{"formula": "MnFeAs", "sg": "P-62m", "xc": "DFT (r2SCAN)", "atomic volume [Å3/atom]": 14.1, "expt.": "volume = 13.38 Å³/atom (diffraction)"}